- Sr2YScNi4Zn2 (space group C222): HSE06 hybrid DFT density of states within about 0.2 eV of the Fermi level 0.498 states/eV per atom, shear modulus (Hill average) 22.58 GPa, Young's modulus (Hill average) 60.59 GPa, Poisson's ratio (Hill average) 0.342, longitudinal speed of sound in a polycrystal 4.116 km/s, transverse speed of sound in a polycrystal 2.017 km/s
- distorted 1T-niobium(IV) telluride: r2SCAN meta-GGA density of states within about 0.2 eV of the Fermi level 0.413 states/eV per atom
- Ru2NiAl3 intermetallic (space group P4/mmm), +1.6% uniaxial strain along [001], other dimensions held: r2SCAN meta-GGA density of states within about 0.2 eV of the Fermi level 0.522 states/eV per atom, energy relative to the unstrained cell 3.132 meV/atom, uniaxial stress, positive in tension 5.264 GPa
- SnNi2Se3 (tin nickel selenide) (space group P-3m1), (0001) surface plane, 5.1 Å film: DFT (PBEsol) density of states within about 0.2 eV of the Fermi level 0.595 states/eV per atom
- thorium monoselenide, slab model of the (110) surface, about 10 Å thick, with Hf for the outermost Th: DFT (PBEsol) density of states within about 0.2 eV of the Fermi level 0.822 states/eV per atom
- Ta2W5 (space group R-3m): r2SCAN meta-GGA density of states within about 0.2 eV of the Fermi level 0.360 states/eV per atom
- Cu7Pb (space group I4/mmm), on the lattice of Fe7Pb: optB86b-vdW density of states within about 0.2 eV of the Fermi level 0.296 states/eV per atom
- HoAu2 intermetallic (space group I4/mmm): DFT (PBEsol) (remark: doubtful) density of states within about 0.2 eV of the Fermi level 1.454 states/eV per atom, mean Fermi velocity 1.900 10⁵ m/s, spin polarisation near the Fermi level -78.17 %
- Ti2VSi2 (titanium vanadium silicide) (space group P4/mbm), +1% uniaxial strain along [110]: optB86b-vdW density of states within about 0.2 eV of the Fermi level 0.565 states/eV per atom
- Hf2CrIr intermetallic (space group P4/mmm): r2SCAN+SOC density of states within about 0.2 eV of the Fermi level 0.576 states/eV per atom, largest spin moment on one atom 1.688 μB, largest orbital moment on one atom, in size 0.048 μB
- IrPt2Cu intermetallic (space group Pmmm): MN15-L density of states within about 0.2 eV of the Fermi level 0.961 states/eV per atom, mean Fermi velocity 3.137 10⁵ m/s
- Eu2Au4ZnGaIn2 (space group C222): SOGGA density of states within about 0.2 eV of the Fermi level 1.389 states/eV per atom, spin polarisation near the Fermi level 67.60 %, largest spin moment on one atom 6.499 μB
- vanadium(II) selenide (space group P63/mmc): LDA (VWN) (remark: not the ground state) density of states within about 0.2 eV of the Fermi level 1.192 states/eV per atom, mean Fermi velocity 2.101 10⁵ m/s, spin polarisation near the Fermi level 63.50 %, largest spin moment on one atom 2.124 μB
- Pd5Ag intermetallic, slab model of the (010) surface, about 12 Å thick: r2SCAN meta-GGA density of states within about 0.2 eV of the Fermi level 1.339 states/eV per atom
- TiIrPtAu intermetallic (space group Pmmm): r2SCAN meta-GGA density of states within about 0.2 eV of the Fermi level 0.336 states/eV per atom, mean Fermi velocity 3.214 10⁵ m/s
- V4N (vanadium nitride) (space group Pm-3m): r2SCAN meta-GGA density of states within about 0.2 eV of the Fermi level 1.151 states/eV per atom
- NiAu intermetallic (space group P4/nmm), at 6 GPa: r2SCAN+rVV10 density of states within about 0.2 eV of the Fermi level 0.704 states/eV per atom, mean Fermi velocity 3.365 10⁵ m/s, spin polarisation near the Fermi level -61.39 %, largest spin moment on one atom 0.665 μB
- In4GaN3As2 (space group R3m): DFT (PBEsol) density of states within about 0.2 eV of the Fermi level 0.198 states/eV per atom
- UCuPO (space group P4/nmm): PBEsol+SOC (remark: doubtful) density of states within about 0.2 eV of the Fermi level 1.270 states/eV per atom, largest spin moment on one atom 1.400 μB, largest orbital moment on one atom, in size 1.480 μB; vs experiment: ordered moment = 2.42 μB (for U, 2 K, neutron powder diffraction)
- LaO2 (lanthanum oxide) (space group Fm-3m): WC (remark: doubtful: a missing or small moment may come from starting with too little spin, or none) density of states within about 0.2 eV of the Fermi level 1.829 states/eV per atom, mean Fermi velocity 1.708 10⁵ m/s, energy relative to the C2/m structure 287.4 meV/atom
- TaNiGa2 intermetallic (space group P4/mmm): AM05 density of states within about 0.2 eV of the Fermi level 0.510 states/eV per atom
- CdSnO2 (cadmium tin oxide) (space group I-42d), on the lattice of CdZnO2: DFT (PBEsol) density of states within about 0.2 eV of the Fermi level 0.264 states/eV per atom
- Hf5Mn4Cu intermetallic (space group P4/mmm), -2.4% uniaxial strain along [110]: DFT (PBEsol) density of states within about 0.2 eV of the Fermi level 1.045 states/eV per atom, spin polarisation near the Fermi level -34.86 %, largest spin moment on one atom 0.885 μB, energy relative to the unstrained cell 3.632 meV/atom, uniaxial stress, positive in tension -3.194 GPa
- Hg2Pt2Ga intermetallic (space group Immm): rSCAN density of states within about 0.2 eV of the Fermi level 0.343 states/eV per atom
- AgLaY (space group Cmcm): r2SCAN-L density of states within about 0.2 eV of the Fermi level 1.064 states/eV per atom
- Ba2PtNi3 intermetallic (space group R-3m), +1% uniaxial strain along [0001]: r2SCAN meta-GGA density of states within about 0.2 eV of the Fermi level 0.473 states/eV per atom, energy relative to the unstrained cell 0.460 meV/atom, uniaxial stress, positive in tension 0.715 GPa
- IrCo3Al4 intermetallic (space group P4/mmm): optB88-vdW density of states within about 0.2 eV of the Fermi level 0.493 states/eV per atom
- ordered W0.5Mo0.5Si(110) (space group P4mm), 8.9 Å film: HSE06 hybrid DFT density of states within about 0.2 eV of the Fermi level 0.334 states/eV per atom
- MoGeO2 (space group R-3m): HSE12s (remark: doubtful) density of states within about 0.2 eV of the Fermi level 0.268 states/eV per atom
- A15 V3Au, +1% uniaxial strain along [001]: DFT (PBEsol) density of states within about 0.2 eV of the Fermi level 1.763 states/eV per atom, energy relative to the unstrained cell 1.197 meV/atom, uniaxial stress, positive in tension 2.967 GPa
- AgGaGe5 (space group P4/mmm): rev-vdW-DF2 density of states within about 0.2 eV of the Fermi level 0.399 states/eV per atom
- TiTa2Nb4 (space group C2/m): r2SCAN meta-GGA density of states within about 0.2 eV of the Fermi level 1.357 states/eV per atom